Values from experiment

Experiments find that Ba2LiOsO6 (Fm-3m, roughly) has a Néel temperature of 8 K.
Experiments find that CoSiTb (P4/nmm, of the Tb moments, by susceptibility and neutron diffraction, on a powder, for Tb) has a Néel temperature of 140 K.
Experiments find that CaMnSi (P4/nmm, roughly, by neutron diffraction) has a Néel temperature of 360 K.
Experiments find that EuPtSi (P213, by neutron diffraction, on a single crystal) has a Néel temperature of 4 K.